DFT results

At the r2SCAN level, SrCa2Au6 (No. 71) shows a volume of 23.7 Å³ per atom.
According to r2SCAN, Pd6PtGa (No. 123) has a volume of 14.8 Å³ per atom.
At the r2SCAN+rVV10 level, SrAsS3 (No. 1) shows a volume of 27.5 Å³ per atom.
At the r2SCAN level, MgScAlTe4 (No. 82) (uniaxial strain ∥ [110]: +0.5%) shows a volume of 34.9 Å³ per atom.
According to PET-MAD-S 1.6 (machine-learned potential), Cd2Sn2AsSb3 (No. 5) ((100) plane strained biaxially by -1.5%) has a volume of 32.7 Å³ per atom.
According to rVV10, ordered SiSe0.5S0.5 (No. 5) has a volume of 25.1 Å³ per atom.
According to r2SCAN+rVV10, Y3SbSe2 (No. 71) has a volume of 25.6 Å³ per atom.
At the r2SCAN level, a random solid solution of In0.75La1.25O3 (No. 206) (remark: The cell didn't keep the structure that is given, since its atoms moved up to 0.9 Å from their sites, so its values are those of a distorted form) shows a volume of 16.3 Å³ per atom.
According to PET-OMATPES (a learned potential that was trained on r2SCAN), at its own relaxed structure and not DFT's, lithium tetraborate (Li2B4O7) (No. 110) has a volume of 8.9 Å³ per atom. Measurements on it find a volume of 8.89 Å³/atom (diffraction).
At the SCAN level, zirconia (ZrO2) (No. 137) shows a volume of 11.3 Å³ per atom. In experiments on it, the volume is 11.13 Å³/atom (diffraction).
According to HSE06, fluorite TiO2 (Fm-3m) has a volume of 9.1 Å³ per atom. Measurements on TiO2 (P42/mnm) find a volume of 10.41 Å³/atom (diffraction).
At the r2SCAN level, KCrSe2 (No. 166) shows a volume of 23.5 Å³ per atom.